DFT results

Hf₂WB₆ (space group No. 166) was studied in DFT (PBE), where its mass density equals 11.74 g/cm^3, its E_coh equals 7.23 eV/atom and its density of states at the Fermi energy equals 0.27 per eV per atom. Y₂Au₄InSn (space group No. 166) was studied in DFT (r2SCAN), where its mass density equals 11.75 g/cm^3, its ΔE vs. competing phases equals 38 meV atom⁻¹, its E_coh equals 4.19 eV/atom and its density of states at the Fermi energy equals 0.28 per eV per atom. Within r2SCAN+rVV10, Bi₂₅O₂₄Cl₂₇ (space group No. 65) (spin polarization neglected) is found to have a mass density of 7.15 g/cm^3 and an E_coh of 3.67 eV/atom. A neutral Ge-on-Te antisite defect (Ge_Te) (site 4 of 5) in SnGe₄Te₅ (space group No. 8) (supercell size: 30 atoms) was studied in DFT (PBE), where its calculated E_LUMO − E_HOMO equals 0.000 eV and its calculated width of the largest electronic gap close to E_F equals 0.289 eV. SrNi2Ge (space group Cmcm) was studied in DFT (r2SCAN), where its hyperbolic bandwidth equals 0.37 eV, its chroma in the L*a*b* color space equals 7, its CIE 1976 lightness (L*) equals 78, its a* (CIE 1976 L*a*b*) equals -1, its b* value equals 7 and its minimum plasma frequency over polarization directions equals 1.02 eV. Within SCAN, a (010)-oriented surface of Sc₃InN₄ (space group No. 11) (6.5-Å-thick slab) (remark: doubtful: it includes the strain energy of another functional's geometry) is found to have a surface energy per unit area of 2.43 J/m2. Li₃TaS₄ (space group No. 121) was studied in hybrid DFT (HSE06), where its calculated smallest valence-to-conduction band separation at the same k-point equals 3.51 eV. Within r2SCANh, TiO₂ (space group No. 162) is found to have a mean atomic volume of 10.1 Å³/atom. As measured, TiO2 (P42/mnm) has a volume of 10.41 Å³/atom (diffraction). Within r2SCAN+rVV10, from the optical spectrum, ZrICl (space group No. 10) is found to have an ω_p,intra of 2.71 eV. RuAgCu₂ (space group No. 123) was studied in DFT (PBEsol), where its lowest zone-center optical phonon frequency (negative if imaginary) equals -42.32 cm^-1. GdRu₅Si₃ (space group No. 129) was studied in DFT (r2SCAN), where its E_f equals -0.57 eV/atom. Within DFT (PBEsol), Rb2O6IBr (space group R3m) is found to have a hole conductivity effective mass (directional harmonic mean) of 1.348 m0, a G_Hill of 15.33 GPa, a Hill Young's modulus E_H of 37.50 GPa, a stiffness matrix element C11 of 48.36 GPa, a stiffness matrix element C12 of 14.15 GPa and a stiffness matrix element C13 of 12.78 GPa. Pd3TeO6 (space group R3) was studied in DFT (PBEsol) (remark: doubtful), where its E_f equals -0.43 eV/atom. Within DFT (PBE), D022 NbAl₃ is found to have a near-Fermi-level density of states (DOS, window half-width ≈ 0.2 eV) of 0.137 states/eV per atom. YRu₂B₂ (space group No. 70) was studied in DFT (r2SCAN), where its solar absorptivity of a planar surface equals 48 %, its −ε_1/ε_2 at 633 nm equals 0.00, its reflectance at 633 nm equals 52 %, its visible light transmittance of a film 10 nm thick equals 23 %, its reflectance difference between polarizations at 633 nm equals 6 points and its average interband ε_2 from 800 to 2500 nm equals 23.4. Within r2SCAN's bands fitted to HSE06's (with spin-orbit coupling), Mg₂RuH₄ (space group No. 63) (temperature: 600, bands: hse06, doping: 20) is found to have a band gap E_g used in the calculation (HSE06 including spin–orbit interaction, overlap counted as negative) of 1.62 eV. Ni₂Ga₃ (space group No. 164) was studied in DFT (PBEsol), where its lowest zone-center optical phonon frequency (negative if imaginary) equals 128.4 cm^-1. Within DD-r2SCANH with spin-orbit coupling, H-LaBO3 (space group P21/m) is found to have a calculated E_g of 7.74 eV. Na₂NiF₄ (space group No. 14) was studied in r2SCAN+U, where its highest magnetic moment on any atom equals 1.73 Bohr magnetons, its saturation magnetisation μ_0M_s equals 0.00 T and its min(E_non-FM) − E_FM equals -27 meV per magnetic atom. SrBe₂CrN₄ (space group No. 159) (compare: mixture) was studied in RPBE, where its volume calculated with the RPBE functional equals 12.54 Å³/atom and its RPBE formation energy equals -0.679 eV/atom. Within DFT (r2SCAN), Ba₂CrWO₆ (space group No. 225) is found to have a mean atomic volume of 12.8 Å³/atom. Within r2SCAN+rVV10, Co₄S₁₅ (space group No. 6) is found to have a mass density of 3.30 g/cm^3, a ΔE vs. competing phases of 30 meV atom⁻¹ and an E_coh of 3.77 eV/atom. RbGe₂ (space group No. 194) was studied in DFT (r2SCAN), where its mass density equals 4.35 g/cm^3, its ΔE vs. competing phases equals 61 meV atom⁻¹, its E_coh equals 2.96 eV/atom and its density of states at the Fermi energy equals 0.38 per eV per atom. β-cristobalite SiO2 (space group I-42d) (-2% uniaxial strain along [001]) was studied in DFT (r2SCAN), where its average electron effective mass equals 0.54 m0. Experimentally, SiO2 (amorphous) has an electron mass of 0.5 m_e (film, tunnelling effective mass, thermally grown thin oxide, Fowler-Nordheim tunnelling). Ir2CS (space group P63/mmc) was studied in DFT (PBEsol), where its lowest zone-center optical phonon frequency (negative if imaginary) equals -269.3 cm^-1. Within DFT (r2SCAN), YFe₄Ge₂ (space group No. 136) is found to have a magnetic moment of 1.41 μB/atom. Within DFT (r2SCAN), Cs3PtF (space group R-3c) is found to have a magnetic moment of 0.00 μB/atom. GaSb (uniaxial [001] strain of -1.6%) was studied in DFT (PBEsol), where its elastic strain energy equals 1.412 meV atom⁻¹ and its σ (uniaxial, tension positive) equals -0.913 GPa. RbICl (space group No. 139) was studied in r2SCAN+rVV10, where its lowest optical phonon frequency ω_opt(Γ) equals 26 cm^-1 and its highest phonon frequency at Γ with the non-analytical term correction equals 200 cm^-1. Within r2SCAN+D4, LuOI (space group No. 129) (remark: without LO-TO splitting) is found to have a maximum zone-center phonon frequency (no LO-TO splitting) of 546 cm^-1. MgZnO₂ (space group No. 156) was studied in DFT (PBE), where its lowest zone-center optical phonon frequency (negative if imaginary) equals 129.8 cm^-1. PtSiS (space group No. 198) was studied in DFT (r2SCAN), where its mean atomic volume equals 16.3 Å³/atom.